DFT results

r²SCAN run on MgNiB (P6_222) finished: volume = 11 Å³ per atom
PET-OMAD-S (machine-learned potential) run on CaF2-type PtGa2, -2% biaxial strain in the (110) plane finished: strain energy Es = 6.553 meV atom⁻¹, mean in-plane stress σ∥ (positive = tensile) = -3.079 GPa
PBEsol+DMFT at 600 K run on Co2B2O5 (C2), double counting: following, kelvin: 600 finished: percentage of magnetic-ion-derived states at the poorer edge of the DMFT gap Eg, reported as 0 if Eg is zero or set by a wide band = 70 %, mean persistent Co moment (DMFT) = 2.9 μB
r²SCAN run on Nb2N3 (Pnma) finished: total magnetic moment per atom = 0.0 Bohr magnetons per atom
HSEsol run on Na3Nb3Se2S4 (P-62m) finished: volume = 18 Å³ per atom
GGA-PBEsol run on BaCaFeH6 (F-43m) (remark: doubtful) finished: one-third of the trace of the high-frequency dielectric tensor = 5.072
r²SCAN run on PrIrGe2 (Immm) finished: calculated density = 9.88 g/cm^3, formation energy ΔEcp relative to the most competing phases = -16 meV atom⁻¹, N(EF) = 0.36 per eV per atom
GGA-PBE run on rock salt SnSe(1 1 0) surface (Fm-3m), 8.4 Å film finished: E_vac − E_CBM = 3.8 eV; vs experiment: SnSe (orthorhombic (GeS-type, Pnma)): surface electron affinity = 4.03 eV ((100) face, photoemission plus optical absorption)
r²SCAN run on ZrPt2Zn (Fm-3m) finished: width of the energy window where the principal components of Re ε differ in sign = 0.00 eV, CIELAB chroma C*ab = 16, L* colour parameter = 67, redness (a*) = 16, b* component in CIE L*a*b* color space = 3, lowest principal plasma energy = 6.20 eV
r²SCAN run on YMn3O6 (Pban) finished: total magnetic moment per atom = 0.4 Bohr magnetons per atom
r²SCAN run on PuZn2 (Fd-3m) finished: volume = 19 Å³ per atom; vs experiment: volume = 19.47 Å³/atom (diffraction)
r²SCAN run on LiVS2 (P-3m1) finished: largest site-resolved magnetic moment = 1.62 μB, saturation magnetisation μ_0M_s = 0.00 T, abs((N_↑ − N_↓)/(N_↑ + N_↓)) at EF = 0.0 %